mBEEF gives a two-dimensional crystal of Pt2 S10 Sn3 (C2/m) (N = 2 layers) a surface electron affinity of 4.92 eV.
r2SCAN gives P3 Pt2 Sr1 (P2_1/c) a closest P–P contact distance of 2.21 Å, a nearest-neighbour bond length d(Pt–P) of 2.31 Å and a nearest-neighbour bond length d(Sr–P) of 2.99 Å.
HSE06 gives Au3 Ga1 Si1 (Cmcm) a calculated band gap of 0.00 eV.
r2SCAN shifted to the HSE06 gap + spin-orbit coupling gives matlockite (PbClF) (P4/nmm) a n_⊥c (λ = 589 nm) of 2.22 and a c-axis refractive index at 589 nm of 2.09. Measurements on it find a refractive index of 2.145 (matlockite, single crystal, at 589.3 nm, in the basal plane, prism method) and a refractive index of 2.006 (at 589 nm, along c).
r2SCAN gives Rh2 W1 Zn1 (P4/mmm) an elastic stiffness constant C11 of 446 GPa, an elastic stiffness constant C12 of 126 GPa, an elastic stiffness constant C13 of 183 GPa, an elastic stiffness constant C33 of 308 GPa, an elastic stiffness constant C44 of 151 GPa and an elastic stiffness constant C66 of 92.5 GPa.
r2SCAN+SOC predicts that C40 TiSi2 (P6_222) has an atomic volume of 14.0 Å³/atom. Measurements on TiSi2 (Fddd) find a volume of 14.14 Å³/atom (diffraction).
r2SCAN+rVV10 with HSE06 band edges gives substitutional sulfur on the bromine site in Br1 O1 Pr1 (P4/nmm) (remark: 4f levels left out) an E_CBM - E(3+/2+) of 5.42 eV, an E(2+/1+) - E_VBM of 0.84 eV, an E_CBM - E(2+/1+) of 4.69 eV, an E(1+/0) - E_VBM of 1.36 eV and an E_CBM - E(1+/0) of 4.16 eV.
r2SCAN predicts that Zr4RuPd (Cmmm) has an ε_2^inter(3 eV) of 18 and an ε_2^inter(5 eV) of 12.
r2SCAN gives Al3 Mg3 Pd1 Sn2 (P-62m) an occupation n_5p per Sn atom of 3.6 and a mean energy of the filled tin 5p states measured from the Fermi level of -2.92 eV.
SevenNet-0 (machine-learned potential) predicts that In4SeS (R-3m) (remark: doubtful: it relaxed to a cell whose proportions differ from the given one's by over 8%) has an atomic volume of 27.9 Å³/atom.
r2SCAN+U shifted to the HSE06 gap predicts that F6 K1 Mo1 Zn1 (Imma) has a direct optical absorption onset E_onset at 1 μm⁻¹ of 5.10 eV, a calculated onset–gap separation (E_onset − E_gap) of 1.06 eV, a direct optical absorption onset E_onset at 10 μm⁻¹ of 6.74 eV, a direct absorption coefficient at 589 nm of 0.00 per μm and an ideal solar cell efficiency η (thickness L = 0.5 μm, direct absorption) of 0.0 %.
rev-vdW-DF2 predicts that LaSnTe3 (P-31m) has an atomic volume of 37.9 Å³/atom.
HSE06 predicts that Ba1 Cu2 Rh1 (R-3m) has a calculated band gap of 0.00 eV.
r2SCAN predicts that La3 Ru2 Zn9 (Immm) has an atomic volume of 18.8 Å³/atom.
r2SCAN+rVV10 predicts that C14H17ClO3S (P2_1) has a calculated band gap of 3.88 eV.
r2SCAN predicts that GeS2 (Ibam) has a r²SCAN energy gap without spin-orbit interaction of 2.20 eV. When GeS2 (phase not stated) is measured, the band gap is 3.4 eV.